DFT results

1. tetragonal ordered Ta<sub>0.5</sub>Nb<sub>0.5</sub>Ni (P4/mmm): HSE12s calculated band gap 0.0 eV
2. ZrSnSe3 (Pnma): HSE06 calculated band gap 1.2 eV; vs measured: band gap = 1.07 eV (orthorhombic needle-like phase, powder, diffuse reflectance)
3. Ga5AlN2P4 (P3m1), +0.8% biaxial strain in the (11-20) plane: LDA calculated band gap 0.0 eV
4. orthorhombic ordered Ga<sub>1.5</sub>Al<sub>0.5</sub>PN (Amm2): HSE06 calculated band gap 0.4 eV
5. La4InTe3 (I4/mmm), (100) surface, 6.4 Å film: r2SCAN calculated band gap 0.0 eV
6. hexagonal Tc<sub>3</sub>N (P-6m2): r2SCAN calculated band gap 0.0 eV
7. monoclinic Ti<sub>2</sub>HgCl<sub>4</sub> (C2/m), pressure: 2 GPa: HSE06 calculated band gap 0.5 eV
8. NiO (P3m1): AM05 calculated band gap 0.0 eV; vs measured: NiO (rock salt, Fm-3m): band gap = 4.1 eV (ceramic, diffuse reflectance spectroscopy)
9. trigonal ZrTi<sub>2</sub>Te<sub>6</sub> (P-31m): HSE06 calculated band gap 0.0 eV
10. hexagonal YAuGa (P-6m2): r2SCAN calculated band gap 0.0 eV
11. orthorhombic ordered SnS<sub>0.5</sub>Te<sub>0.5</sub> (Amm2), constrained to the Pb<sub>2</sub>STe lattice: LAK calculated band gap 0.2 eV
12. tetragonal Pt<sub>2</sub>Ni<sub>9</sub>Ge (I4/mmm), ordering with I4/mmm symmetry, 67% of pairs unlike: PBEsol calculated band gap 0.0 eV